Researchers measured Sb2AsS2 (C2/m, 20 atoms per cell, diffraction) and found that its cell volume V is 480.8 Å³, or 24.04 Å³ per atom.
Researchers measured InN (wurtzite, P63mc, 4 atoms per cell, 295 K, synchrotron powder XRD) and found that its cell volume V is 61.82 Å³, or 15.46 Å³ per atom.
Researchers measured MgFe2O4 (spinel, Fd-3m, Z = 8, high-temperature form) and found that its cell volume V is 592.1 Å³, or 10.57 Å³ per atom.
When CdTe (β, cubic, F-43m, 8 atoms per cell) is measured, the cell volume V is 272.1 Å³, or 34.01 Å³ per atom.
When BaTeW2O9 (Pnma, 52 atoms per cell, 296 K, diffraction) is measured, the cell volume V is 769.5 Å³, or 14.80 Å³ per atom.
Researchers measured PbI2 (P-3m1, 3 atoms per cell, diffraction) and found that its cell volume V is 125.4 Å³, or 41.79 Å³ per atom.
Researchers measured UGa3 (Cu3Au type, Pm-3m, Z = 1) and found that its cell volume V is 76.66 Å³, or 19.16 Å³ per atom.
When H2CCl2 (Pbcn, Z = 4, 293 K, diffraction) is measured, the cell volume V is 285.5 Å³, or 14.27 Å³ per atom.
When RbVCl3 (P63/mmc, 10 atoms per cell, diffraction) is measured, the cell volume V is 257.7 Å³, or 25.77 Å³ per atom.
When Fe (Im-3m, 2 atoms per cell, approximate) is measured, the cell volume V is 23.64 Å³, or 11.82 Å³ per atom.
When Ba3CaIr2O9 (P-3m1, 15 atoms per cell, polycrystal, powder X-ray diffraction) is measured, the cell volume V is 210.9 Å³, or 14.06 Å³ per atom.
When Mo2N (I41/amd, Z = 4, diffraction) is measured, the cell volume V is 141.1 Å³, or 11.76 Å³ per atom.